WC predicts that NiLa4O8 (space group No. 65) (+1.5% shear strain between [010] and [001]) has a calculated direct gap E_g,dir of 0.901 eV.
rVV10 gives PbSnS2 (space group Amm2) a calculated direct gap E_g,dir of 0.820 eV.
BEEF-vdW gives ordered HfSn0.5Si0.5O4 (space group No. 35) a calculated direct gap E_g,dir of 2.787 eV.
HISS gives rhombohedral double perovskite TaBiBa2O6 (+2% biaxial strain in the (10-10) plane, other dimensions held) (remark: doubtful: the cells may differ in a second way, such as a distortion that only some of them made, so their differences needn't come from the stated change) a calculated direct gap E_g,dir of 4.187 eV. Experimentally, TaBiBa2O6 (R-3) has a band gap of 3.2 eV (film, 40 nm, optical absorption).
r2SCAN+D3(BJ)-ATM gives Li2InGaO4 (space group I-4) a calculated direct gap E_g,dir of 2.868 eV.
HSEsol predicts that NbRb2O3F (space group No. 107) has a calculated direct gap E_g,dir of 3.835 eV.
LAK gives TlIBr6 (space group P-1) (on the lattice of KIBr6) a calculated direct gap E_g,dir of 2.178 eV.
PBEsol gives InAlP2 (space group R3m) (+2% biaxial strain in the (11-20) plane) a calculated direct gap E_g,dir of 1.056 eV. In experiments on Al0.5In0.5P (alloy, F-43m), the smallest direct gap is 2.69 eV (film, 5 K).